First-principles data

GAM run on NbO₄Tl₃ [Imm2], external pressure of 4 GPa finished: average high-frequency dielectric constant = 5.648, orientationally averaged refractive index in the long-wavelength limit = 2.377
r2SCAN run on In₂Pt₂Y [P3̄m1] finished: ⟨q_Bader⟩(Y) = 1.79 e, ⟨q_Bader⟩(Pt) = -1.43 e, ⟨q_Bader⟩(In) = 0.53 e
r2SCAN run on Cr₂Fe₂GeMn₂Si [P4̄m2] finished: C11 = 141 GPa, C12 = 89.2 GPa, C13 = 84.7 GPa, C33 = 165 GPa, C44 = 75.8 GPa, C66 = 76.9 GPa
r2SCAN run on In₄NiRhSc₂ [Amm2] finished: ε1 at 633 nm = 0.54, ε2 at 633 nm = 17
r2SCAN+U+rVV10 shifted to the HSE06 gap run on C₅H₆MnN₂O₆ [P2₁/c] finished: long-wavelength refractive index = 1.71, ε∞ = 2.92, RI at 589 nm = 1.74, Δn(λ → ∞) = 0.293, birefringence (λ = 589 nm) = 0.324, constringence = 30
PBEsol run on CaF₆Pb [R3̄] (remark: doubtful: the cell is unstable against strain in DFT) finished: second-order elastic constant C11 = 44.55 GPa, second-order elastic constant C12 = 68.80 GPa, second-order elastic constant C13 = 28.04 GPa, second-order elastic constant C33 = 104.2 GPa, second-order elastic constant C44 = -21.54 GPa
r2SCAN run on S₃Se₂Y₆Zn [C2/m] finished: barycentre of the filled part of the S 3p band referenced to the Fermi energy = -5.30 eV
r2SCAN+rVV10 and r2SCAN run on Y4Te2SeS4 [C2/m] finished: average longitudinal optical (LO) phonon energy = 27 meV
vdW-DF3-opt1 run on KTlO [R-3m] finished: cell volume per atom = 22.5 Å3/atom [lab value: KTlO (C2/m): volume 23.41 Å³/atom (diffraction)]
r2SCAN+D4 run on Li4Ag2Te3 [P-3m1] finished: mass per unit volume = 4.98 g/cc
r2SCAN+U+rVV10 run on ClFeO [Pmmn] finished: conduction-band effective mass = 2.90 m_e
r2SCAN+rVV10 and r2SCAN run on ErISe [Pmmn] finished: peak center of the strongest Raman line = 134 cm^-1, percentage share of the strongest Raman line in the spectrum's area = 40, Raman efficiency of the strongest peak = 570 ×10⁻⁹ per cm per sr, differential Raman cross section per unit volume summed over all lines = 1400 ×10⁻⁹ per cm per sr, mean optical dielectric constant = 5.05
r2SCAN+rVV10 run on CCuNbO₅ [P4mm] finished: formation energy per atom = -1.64 eV/atom
r2SCAN run on O₇SbScY₂ [Imma] finished: dω_max/dP = 5.1 cm-1/GPa, Gruneisen parameter of the highest phonon mode = 1.12, minimum phonon Gruneisen parameter with a low-frequency cutoff of 50 cm-1 = 0.3, volumetric elastic modulus = 179 GPa
r2SCAN run on Cl₂CsO₂P [Pnma] finished: Vzz at the Cs nucleus = 3.28 ×10²¹ V/m², electric field gradient asymmetry η at the cesium nucleus = 0.23, magnitude of the Cs quadrupole coupling constant = 0.272 MHz, Cs NQR frequency ν_NQR (highest line) = 0.058 MHz, Vzz at the P nucleus = -10.4 ×10²¹ V/m², electric field gradient asymmetry η at the phosphorus nucleus = 0.38
r2SCAN+rVV10 run on CoSi₂(110)/Cu₂GeSe₃(010) stack (remark: this method failed a lab check: work of separation) finished: separation work = 1.90 J/m^2